Crystal  Space group  Case  experiment  Functional  Volume [Å³ per atom]
Ag2CaSe2  P-3m1, trigonal  -  -  vdW-DF-C09  22.6
In2Mo2C  P6_3/mmc, hexagonal  (0001) in-plane biaxial strain of +1%  -  BEEF-vdW  17.3
GaZnTi6  Pm-3, cubic  (001) in-plane biaxial strain of +1.5%  -  PBEsol  15.9
C14H13N3O  P2_1, monoclinic  -  -  r2SCAN+rVV10  9.3
Mg4Ag3F12  Im-3, cubic  -  -  r2SCAN  12.2
ZrH2I2Br2  C2/m, monoclinic  -  -  r2SCAN+rVV10  28.5
In3Ga11  Immm  -  -  r2SCAN  20.1
NbAgF6  P-31c, trigonal  -  -  r2SCAN  16.2
La2HTe2F  P-6m2, hexagonal  -  -  r2SCAN  23.7
InSbS  Cm  -  -  r2SCAN+rVV10  27.8
ZnTi2N MAX phase  -  -  -  SevenNet-0 (machine-learned potential)  13.0
Al3Sc4N7  R3m, rhombohedral  -  -  HSE06  10.0
SnPb2Mg2S5  R3m, rhombohedral  P = 1 GPa  -  PET-MAD-S 1.6 (machine-learned potential)  22.3
Ba3CaZr4O12  I4mm  -  -  r2SCAN+rVV10  14.4
Ta2Ba3O8  R-3m, rhombohedral  -  -  WC  17.1
Pt3Sn  P63/mmc  -  Pt3Sn (Pm-3m): volume = 16.00 Å³/atom (diffraction)  revTPSS  16.1